First-principles data

According to r²SCAN+D4, diyttrium triselenide [Cmcm, #63] has a magnetic moment of 0.0 Bohr magnetons per atom.
According to r²SCAN, TiVNi [Cmcm, #63] (spin-unpolarized) has a crystal density of 6.47 g/cm3, a crystal binding energy relative to isolated atoms of 4.88 eV/atom and a DOS(E_F) of 1.469 per eV per atom.
According to DD-RSH-CAM, tetragonal sodium tetrahydroaluminate has a computed E_gap of 7.5 eV.
According to GGA-PBE, K2TiS3 [C2/c, #15] (spin-unpolarized) has a computed E_g (direct) of 1.20 eV.
At the PW91 level, Li5Zr2 [R-3m, #166] shows a lowest optical phonon frequency at Γ (imaginary shown as negative) of 87.47 cm⁻¹.
According to r²SCAN+rVV10, cerium monophosphide [Fm-3m, #225] (spin-unpolarized) has a formation energy per atom of -1.7 eV/atom.
At the GGA-PBE level, MnC2O5 [Fdd2, #43] shows a crystal density of 1.55 g/cm3, a decomposition energy (negative if stable) of 126 meV/atom and a crystal binding energy relative to isolated atoms of 5.68 eV/atom.
At the PET-OMAD, anharmonic (SCPH), static frequency at 300 K (on a structure that the potential relaxed and DFT didn't) level, AgSn2SbTe4 [Cmmm, #65] (temperature: 300) shows a lowest static optical phonon frequency at Γ (SCPH, ML potential, 300 K) of 32 cm⁻¹.
According to r²SCAN, LiMgPdAl [P4/nmm] has a computed E_gap of 0.0 eV.
At the GGA-PBEsol level, TiSiC2 [R3m, #160] shows a lowest optical phonon frequency at Γ (imaginary shown as negative) of 164.2 cm⁻¹, a mean κ_lat (T = 300 K) of 106.2 W m-1 K-1, a lattice thermal conductivity κ_⊥ (normal to c) at 300 K of 129.4 W m-1 K-1, a lattice thermal conductivity parallel to c (300 K) of 59.81 W m-1 K-1 and an average κ_L at 300 K (isotopically pure) of 117.6 W m-1 K-1.
According to r²SCAN, YCuTe2 [P3m1, #156] has a crystal density of 6.00 g/cm3, a decomposition energy (negative if stable) of 25 meV/atom and a crystal binding energy relative to isolated atoms of 4.20 eV/atom.
At the rev-vdW-DF2 level, MoTeI [F-43m, #216] shows an atomic volume of 27 Å3/atom.
At the GGA-PBEsol level, wurtzite magnesium monoxide shows an elastic modulus C33 of 105.8 GPa, an elastic modulus C44 of 60.94 GPa, a Poisson's ratio (Hill) of 0.337, a longitudinal wave speed c_L in a polycrystal of 7.693 km s⁻¹, an isotropic aggregate V_S of 3.813 km s⁻¹ and a Debye temperature Θ_D from the average sound velocity of 558.9 K. Experiment gives MgO (Fm-3m) a Poisson's ratio of 0.18 (295 K, Voigt-Reuss-Hill average of measured elastic constants) and a transverse speed of sound of 6.04 km/s (isotropic average). Experiment gives MgO (cubic, Fm-3m) a Debye temperature of 950 K (single crystal). Experiment gives MgO (periclase, Fm-3m) a longitudinal speed of sound of 9.7 km/s (298 K, VRH aggregate from single-crystal moduli).
At the WC level, the (010) surface of MgFeF4 [Cmmm] (10.2 Å film) shows a largest atomic spin magnetic moment of 3.583 μB.
According to r²SCAN, Tl6UO12 [R-3, #148] has a decomposition energy (negative if stable) of 1 meV/atom.
According to GGA-PBEsol, zinc blende ZnS [F-43m, #216] (-1% uniaxial deformation along [111]) has an atomic volume of 19 Å3/atom. In the lab, unstrained ZnS (F-43m) shows a volume of 20.51 Å³/atom (diffraction).
At the r²SCAN level, Mg3Fe9Cr4O24 [P1, #1] (remark: the magnetic order is undecided) shows a magnetic moment of 0.3 Bohr magnetons per atom.
At the at 0 K, PBEsol level, potassium calcium trifluoride [R3c, #161] shows a largest linear electro-optic coefficient at constant strain of 2.04 pm/V, a max. n³r^S of 6.3 pm/V and a maximum clamped n³r/ε (ε along the applied field) of 0.37 pm/V.
At the r²SCAN, for the best-conducting or the mean polarisation level, LuSeS [P4/nmm, #129] shows a lowest plasmon energy ħω_p (highest-conductivity or averaged polarization) of 2.60 eV.
At the GGA-PBE level, Sc2BAlN4 [R3m, #160] shows an atomic volume of 9 Å3/atom.
At the GGA-PBEsol level, In2GaN3 [P-3m1, #164] shows an a of 3.184 angstrom, a c-axis length of 7.828 angstrom, a crystal density of 8.246 g/cm3, a ⟨d_NN⟩ of 2.232 angstrom, a shortest bond length from Ga to its first coordination sphere of 2.175 angstrom and a maximum distance from Ga to its first-shell neighbors of 2.175 angstrom.
At the VASP (PBEsol with hybrid band edges) level, CuI, doped with 10^17 cm⁻³ Se, grown at 200 °C with anion share 0.77 and 10^0 bar of hydrogen (remark: hydrogen from H2 or its compound with the anion, whichever gives it the lower chemical potential) shows a log₁₀ of the hole density in cm⁻³ of 18.66, a log10 of the compensating charge density in cm⁻³ of 16.87 and a solute supersaturation Δμ of 0.0748 eV.
According to r²SCAN+rVV10, SrPtBi [Pnma, #62] has a formation energy per atom of -0.9 eV/atom.
According to r²SCAN, Ba2Mg [I4/mmm, #139] has a crystal density of 3.27 g/cm3 and a crystal binding energy relative to isolated atoms of 1.97 eV/atom.
At the r²SCAN level, Sr2MnVO6 [Fm-3m, #225] shows a crystal density of 5.67 g/cm3, a decomposition energy (negative if stable) of 62 meV/atom, a crystal binding energy relative to isolated atoms of 5.68 eV/atom and a DOS(E_F) of 0.21 per eV per atom.
At the r²SCAN level, YbIrIn5 [P4/mmm, #123] shows a shear modulus μ of 38.8 GPa and a Young's modulus (Y) of 99 GPa.
According to r²SCAN+U, nickel(II) antimonate [P42/mnm, #136] has a crystal density of 6.58 g/cm3 and a decomposition energy (negative if stable) of -163 meV/atom.
At the r²SCAN level, NaNCO [R3m] (+2.4% biaxial strain in the (0001) plane, other dimensions held) shows a strain-induced change in total energy of 2.128 meV/atom and a mean in-plane stress (negative in compression) of 1.190 GPa.
At the r²SCAN level, LaMo4B4 [P42/n] shows a magnetic moment of 0.0 Bohr magnetons per atom.
At the HSE level, h-boron nitride shows a computed E_gap of 5.5 eV. As measured, it has a band gap of 6.0 eV (hexagonal, direct).
According to r²SCAN+rVV10, La2C [R-3m, #166] has a magnetic moment of 0.0 Bohr magnetons per atom.
According to r²SCAN, Y4PtTe3 [Pm-3m, #221] has a crystal density of 6.89 g/cm3, a decomposition energy (negative if stable) of 190 meV/atom, a crystal binding energy relative to isolated atoms of 4.99 eV/atom and a DOS(E_F) of 0.71 per eV per atom.